TaPdTe$_5$ in Cmcm by r2SCAN+rVV10 -> volume 28.1 Å³/atom
KSmSe$_2$ in R-3m by PET-OMat-S (machine-learned potential) -> volume 30.8 Å³/atom
Ca$_3$Mg$_2$In in Cmmm by r²SCAN -> volume 30.0 Å³/atom
Cs$_2$Cd$_3$Te$_4$ in Ibam by r2SCAN+rVV10 -> volume 37.9 Å³/atom; vs lab value: volume 37.08 Å³/atom (diffraction)
GdLuO$_3$ in Ibca by r²SCAN -> volume 14.8 Å³/atom
RbBrF in I4/mmm by SevenNet-l3i5 (machine-learned potential) -> volume 28.6 Å³/atom
CuAsO$_3$ in R-3 by r²SCAN -> volume 10.5 Å³/atom
GeSe in Cmcm by r2SCAN+rVV10 -> volume 22.7 Å³/atom; vs lab value: GeSe (Pnma): volume 22.57 Å³/atom (diffraction)